Simulation summary

1. ZrCaF$_6$ (No. 84): r2SCAN volume 12.8 Å3/atom
2. rocksalt PbSe, uniaxially strained by +1.5% along [001]: WC volume 29.3 Å3/atom [measured: unstrained PbSe (Fm-3m): volume = 28.71 Å³/atom (diffraction)]